Compound, Symmetry, System, Theory, Result, measured
LaCeCu2Ge2, P-3m1, -, r²SCAN, average QTAIM charge of La 1.56 e; average QTAIM charge of Ce 1.54 e; average QTAIM charge of Cu -0.40 e; average QTAIM charge of Ge -1.15 e, -
K2Zr(NH2)6, R-3c, -, r²SCAN, "max. phonon frequency 3520 cm-1; ω_LO,max at Γ 3520 cm-1; average phonon frequency 1075 cm-1; Θ_D from the first moment of the phonon DOS 2062 K; largest gap in the vibrational density of states (VDOS) 1804 cm-1; ZPVE 199.9 meV/atom", -
Th₂AcGeN₅, "I4/mcm, no. 140", -, r²SCAN, in-plane (ab) hole effective mass 0.54 m_e; hole effective mass along the c axis 5.1 m_e, -
ZnPbMg₂Te₄, "Pm, no. 6", +0.5% [100] uniaxial strain, r²SCAN, largest Mg–ligand distance in the first coordination shell 2.954 angstrom; avg. transverse strain ε_T -0.115 %, -
Al₂Mg₃N₄, "C2/c, no. 15", 600 K, r²SCAN, frequency ω at which the normalized cumulative κ_L of 100 nm grains reaches 50% 121 cm-1; frequency ω at which the normalized cumulative κ_L of 100 nm grains reaches 90% 397 cm-1, -
MnB4, Immm, -, r²SCAN, D(E) averaged from about 0.2 eV below to about 0.2 eV above E_F 0.099 states/eV per atom; spin polarization near the Fermi level -21.29 %; largest on-site spin moment 0.716 μ_B, -
TaSbO₅, "C2/c, no. 15", electrons, r2SCAN + SOC, Seebeck coefficient at 300 K and a carrier concentration of 1e+18 cm⁻³ -509 uV/K; Seebeck coefficient at 300 K and a carrier concentration of 1e+19 cm⁻³ -313 uV/K; Seebeck coefficient at 300 K and a carrier concentration of 1e+20 cm⁻³ -137 uV/K; Seebeck coefficient at 300 K and a carrier concentration of 1e+21 cm⁻³ -49 uV/K, -
MnTbSi, "P4/nmm, no. 129", -, r²SCAN, mean atomic volume 19.4 Å3/atom, volume 19.09 Å³/atom (diffraction)
BiAsSe₃, "P2₁/m, no. 11", -, HSE06 + SOC, "S (undoped, highest-σ direction, 600 K) -276 uV/K; S (undoped, highest-σ direction, 900 K) -139 uV/K; 600 K undoped thermopower along the axis of second-highest σ 61 uV/K; 900 K undoped thermopower along the axis of second-highest σ 30 uV/K; Seebeck coefficient α without doping (third most conductive axis, T = 600 K) -40 uV/K", -
CuCo2O3, P3m1, -, r2SCAN+U, shear modulus G 55 GPa; Young's modulus (Y) 148 GPa, -
Y2S3, Ia-3, -, r2SCAN+rVV10, calculated energy band gap 2.54 eV, "Y2S3 (monoclinic, P21/m): band gap 2.58 eV"
BiOF (bismuth oxyfluoride), "Pnma, no. 62", -, r2SCAN+rVV10, E_above_hull 14 meV/atom; cohesive energy E_c 4.09 eV/atom; theoretical density 9.49 g/cm³; formation enthalpy with spin-orbit coupling -1.838 eV/atom, "BiOF (zavaritskite, P4/nmm): density 9 g/cm³ (synthetic)"